DFT results

Q: What does PBE give for TiO$_{2}$ (space group I4$_{1}$32)?
A: The calculated density is 1.17 g/cm^3, the energy above the lowest-energy combination of other phases is 179 meV atom⁻¹ and the E$_{coh}$ is 6.72 eV per atom.
In the lab, TiO2 (phase not stated) shows a cohesive energy of 435 kcal/mol. In the lab, TiO2 (rutile, P42/mnm) shows a density of 4.25 g/cm³ (from X-ray cell).

Task: estimate the an optimally tuned hybrid (PBE-based) result for Ca$_{2}$RhH$_{5}$ (space group P4/nmm).
Answer: tuned short-range exact-exchange admixture 20.7 % and spatial spread of the Wannier orbital on which the hybrid functional is tuned 2.45 Å²

Q: What does r²SCAN give for ordered Cs$_{0.5}$K$_{0.5}$FeO$_{2}$ (space group I-4)?
A: The theoretical bandgap is 2.6 eV.

Q: What does r²SCAN give for Ca2MnCdSb2F2 (space group P-4m2)?
A: The formation enthalpy is -1.9 eV per atom.

Q: What does r²SCAN give for Li$_{2}$AlGe (space group Fm-3m)?
A: The bandwidth of hyperbolic dispersion is 0.00 eV, the chroma in the L*a*b* color space is 2, the perceptual lightness L* is 91, the a* (CIE 1976 L*a*b*) is -2, the b* (yellowness/blueness) is 1 and the minimum plasma energy over polarizations is 7.43 eV.

Task: estimate the r²SCAN result for La$_{2}$NiGe$_{2}$ (space group C2/m).
Answer: formation enthalpy -0.8 eV per atom

Task: estimate the PBE result for LaZn$_{2}$ (space group Imma).
Answer: calculated density 6.60 g/cm^3, energy above the lowest-energy combination of other phases -38 meV atom⁻¹, E$_{coh}$ 2.52 eV per atom and density of states at the Fermi level 0.94 per eV per atom

Q: What does PBEsol give for BeMoO4 (space group F-43m)?
A: The frequency of the lowest Γ-point optical mode (negative values denote imaginary frequencies) is 27.36 1/cm, the ε$_{∞}$ (isotropic average) is 2.598, the orientationally averaged refractive index in the long-wavelength limit is 1.612 and the birefringence (n$_{e}$ − n$_{o}$) is 0.000.

Task: estimate the GW (G0W0 from PBE) result for YAlN$_{2}$ (space group P3m1) (+1.5% biaxial strain parallel to (0001)).
Answer: theoretical bandgap 2.7 eV

Q: What does MACE-MPA-0 (machine-learned potential) give for CoRhAl$_{3}$ (space group P3m1)?
A: The V/N is 15 Å³ per atom.

Task: estimate the rigid-ion Morse (force field) result for 3R-CuAlO$_{2}$ (-0.5% biaxial strain parallel to (0001)).
Answer: frequency of the lowest Γ-point optical mode (negative values denote imaginary frequencies) -84.52 1/cm

Q: What does PW91 give for Si-I?
A: The V/N is 20 Å³ per atom.
When Si (Fd-3m) is measured, the volume is 20.02 Å³/atom (298 K, diffraction).